DFT results

Formula; Symmetry; lab value; Functional; Remark; Formation energy [eV per atom]
MgY2Ag; Fm-3m, cubic; -; AM05; -; -0.16
Ti5ZnSn2; I4/mmm; -; DFT (LDA); doubtful: it includes the strain energy of another functional's geometry; -0.18
ScTiGa; P4/nmm, tetragonal; -; DFT-r2SCAN; -; -0.51
Mg3Pd5; Pbam; -; DFT-r2SCAN; -; -0.63
Ti2FeNi; Fm-3m; Ti2FeNi (alloy, Pm-3m): formation enthalpy = -136.8 kJ/mol (300 K, solution calorimetry in liquid Al); DFT-r2SCAN; -; -0.27
Hf2Pt2GaBi; I-42d, tetragonal; -; DFT-r2SCAN; -; -0.92
TaMo2; P4/mmm, tetragonal; -; SevenNet-0 (machine-learned potential); -; -0.19
Sc6CoIr5; Cmmm; -; DFT-r2SCAN; -; -1.01
La2RhIrSn4; Amm2, orthorhombic; -; DFT-r2SCAN; -; -0.80
CdNbO3; R-3, rhombohedral; -; WC; doubtful: it includes the strain energy of another functional's geometry; -2.00
Y3InTe6; C2/m, monoclinic; -; DFT-r2SCAN; -; -1.29
Ag2Co2PtAl5; C2/m, monoclinic; -; DFT-r2SCAN; doubtful: it includes the strain energy of another functional's geometry; -0.36